According to PET-OMAD-S (machine-learned potential), w-boron nitride (BN) (at 8 gigapascals) has a standard entropy at 298.15 K of 7.058 J/(mol K). In experiments on BN (phase not stated) at ambient pressure, the standard entropy is 14.81 J/(mol K) (298.15 K).
According to r²SCAN+rVV10, harmonic, Li2PbBi (space group Fm-3m) has a first phonon band gap edge ratio from r2SCAN (upper/lower, 1 when there is no gap) of 3.01, a r2SCAN zero-point vibrational energy of 26.4 meV per atom and a phonon entropy at 298 K calculated with r2SCAN of 172.0 J/(mol K).
According to PET-OMAD, quasi-harmonic to first order, at constant pressure (on a structure that the potential relaxed and DFT didn't), CaAgGe (space group P-62m) has a heat capacity at constant pressure at 300 K by a learned potential of 76.2 J/(mol K).
At the PBEsol, quasi-harmonic to first order, at constant pressure level, Li4B3N3Se2 (space group R32) shows a C_p at room temperature (PBEsol) of 198 J/(mol K).
At the PET-OMAD-S (machine-learned potential) level, AlB2-type yttrium diboride (YB2) (space group P6/mmm) (at 12 gigapascals) shows a standard entropy at 298.15 K of 41.61 J/(mol K).
According to a learned potential, harmonic, on a structure that the potential relaxed and DFT didn't, B4O5S (space group P1) has an upper-to-lower edge frequency ratio of the lowest phonon band gap (machine-learning potential, 1 if no gap) of 1.07, a zero-point energy from a machine-learned potential of 124.5 meV per atom and a harmonic lattice entropy at 298 K from ML force field phonons of 140 J/(mol K).
At the PET-OMAD, quasi-harmonic to first order, at constant pressure (on a structure that the potential relaxed and DFT didn't) level, MgAl3 (space group Pm-3m) shows a heat capacity at constant pressure at 300 K by a learned potential of 99.2 J/(mol K).
At the PBEsol, quasi-harmonic to first order, at constant pressure, with the electrons' part, if any level, GaSn8Ge (space group I-4) shows a C_p at room temperature (PBEsol) of 243 J/(mol K).
At the DFT (PBEsol) level, α-magnesium bismuthide (Mg3Bi2) (space group P-3m1) shows a standard entropy at 298.15 K of 209.30 J/(mol K). Experimentally, it has a standard entropy of 45.85 cal/(mol K) (298 K).
At the harmonic phonons (r²SCAN+U, with PBEsol+U's Born charges) level, α-iron(III) fluoride (FeF3) shows a ratio of upper to lower edge of the lowest phonon band gap (r2SCAN+U, 1 if no gap) of 1.13, a zero-point energy (r2SCAN+U) of 54.7 meV per atom, a vibrational contribution to the entropy at T = 298 K from r2SCAN with a Hubbard U correction of 90.4 J/(mol K) and a phonon heat capacity at 298 K in the harmonic approximation (r2SCAN+U) of 82.4 J/(mol K). Experimentally, it has a standard entropy of 98 J/(mol K) (trigonal) and a heat capacity of 91 J/(mol K) (D0_12, 298 K).
According to PET-OMAD, quasi-harmonic to first order, at constant pressure (on a structure that the potential relaxed and DFT didn't), Na4MgBi2 (space group R3m) has a heat capacity at constant pressure at 300 K by a learned potential of 179.2 J/(mol K).
At the DFT (PBEsol) level, wurtzite boron phosphide (BP) (at 4 gigapascals) shows a lowest zone-center optical phonon frequency (negative if imaginary) of 207.8 cm^-1, an average linear CTE at room temperature of 2.430 10⁻⁶/K, a basal-plane linear expansion coefficient α_⊥ at room temperature of 2.356 10⁻⁶/K, a linear expansion coefficient α_∥c at room temperature of 2.578 10⁻⁶/K, a Gruneisen gamma at room temperature of 0.636 and a molar heat capacity at constant pressure and 300 K of 28.82 J/(mol K). When BP (F-43m) at ambient pressure is measured, the linear thermal expansion coefficient is 2.9 10⁻⁶/K (300 K) and the heat capacity is 31.34 J/(mol K) (300 K, handbook value). When BP (zincblende, F-43m) at ambient pressure is measured, the linear thermal expansion coefficient is 2.94 10⁻⁶/K and the linear thermal expansion coefficient is 3.65 10⁻⁶/K.